Simulation summary

DFT-r2SCAN gives Bi1 La1 Rh2 (Pnma) a La-5d N(EF) per eV per La atom of 0.68, a La-4f N(EF) per eV per La atom of 0.077, a Rh-4d N(EF) per eV per Rh atom of 0.75, a Bi-6s N(EF) per eV per Bi atom of 0.032 and a Bi-6p N(EF) per eV per Bi atom of 0.56. DFT-r2SCAN predicts that Co2NiPd8 (C2/m) has a Co-3d N(EF) per eV per Co atom of 0.75, a Ni-3d N(EF) per eV per Ni atom of 1.33 and a Pd-4d N(EF) per eV per Pd atom of 0.49. DFT-r2SCAN gives AgTi4S8 (R-3m) a ρ × λ (worst axis) of 424 ×10⁻¹⁶ Ω m². SevenNet-0+D3(BJ) (machine-learned potential) predicts that ordered Ba0.5Ca0.5SnO3 (Imm2) (remark: without LO-TO splitting) has an ω_max(Γ) of 725 cm⁻¹. DFT-HSE06 predicts that Mg on B's site next to S on N's site in BN (F-43m) has a binding energy for Mg_B^{×} + S_N^{•} → (Mg_B-S_N)^{•} (energy released on pairing) of -0.22 eV and a binding energy for Mg_B′ + S_N^{•} → (Mg_B-S_N)^{×} (energy released on pairing) of 0.11 eV. r²SCAN+rVV10 with HSE06 band edges gives the cubic SrMg(100)/hexagonal BaAgSb(10-10) contact (remark: this method failed a lab check: a barrier's change between two metals on one substrate) an n-type Schottky barrier of 0.48 eV and a p-type Schottky barrier of -0.13 eV. DFT (LDA) predicts that Sc2Ga3AlN6 (Cmmm) has a me* of 0.26 m_e. vdW-DF2 gives Heusler Co2FeGa a formation enthalpy of -0.10 eV per atom. In experiments on it, the formation enthalpy is -103.2 kJ/mol (powder, 298 K, high-temperature direct synthesis calorimetry).